Y3Mg3Pt2Al (P-62m)
functional: DFT-r2SCAN
real part ε1 of the complex permittivity for 633 nm light: -7.0
imaginary part of the dielectric constant at a wavelength of 633 nm: 18

amorphous Ti0.62Nb0.23La0.1Zr0.05O2.06
functional: r2SCAN+rVV10
remark: a learned potential made the glass
clamped-ion relative permittivity: 5.20
static dielectric constant ε0: 28.4

Ti6CuGa (P4/mmm)
functional: DFT-r2SCAN
size of the Ga NMR quadrupolar coupling CQ: 0.875 MHz
highest-frequency Ga NQR line: 0.460 MHz

Co4In (I4/m)
functional: DFT-r2SCAN
size of the In NMR quadrupolar coupling CQ: 2.47 MHz
highest-frequency In NQR line: 0.412 MHz

chalcopyrite silver gallium ditelluride, (110) slab
functional: band alignment in G0W0 (on r2SCAN's bands)
surface IP (G0W0): 5.80 eV
surface one-shot GW electron affinity at the most stable facet: 4.39 eV

tugarinovite-structured MoO2(010) covered by Pd(001)
functional: r2SCAN+rVV10
W_sep: 1.55 J/m^2
work of adhesion (limited to the metal's work of cohesion): 1.55 J/m^2
Young contact angle θY: 105 deg
separation between the metal and substrate slabs: 1.56 Å

C2H7NS (Cc)
functional: r2SCAN+D3(BJ)
calculated VBM–CBM gap: 4.02 eV

K2Cd17 (R-3m)
functional: DFT-PBEsol
formation energy from the elements: -0.05 eV/atom

AgGa3AsPSe2 (Pmm2), 1/1 SL
functional: PET-MAD-S 1.6 (machine-learned potential)
cell volume per atom: 23.2 Å³ per atom

Li3TlTiS4 (P-43m), Ti on Li's site
functional: r2SCAN+rVV10 with HSE06 band edges
(3+/2+) defect level above the top of the valence band: 0.25 eV
(3+/2+) defect level below the bottom of the conduction band: 3.36 eV
(2+/1+) defect level above the top of the valence band: 0.91 eV
(2+/1+) defect level below the bottom of the conduction band: 2.70 eV
(1+/0) defect level above the top of the valence band: 2.61 eV
donor ionization energy (1+/0): 1.00 eV

UMn2Ge2 (I4/mmm)
functional: DFT-HSE06
remark: doubtful
cell volume per atom: 19.5 Å³ per atom
experiment: volume = 17.12 Å³/atom (diffraction)

LaCo3Cr4O12 (Im-3), 600 K
functional: r2SCAN+U
median mean free path of heat-carrying phonons: 35 nm
v_median of heat-carrying phonons: 4.0 km/s
median lifetime of heat-carrying phonons: 6.7 ps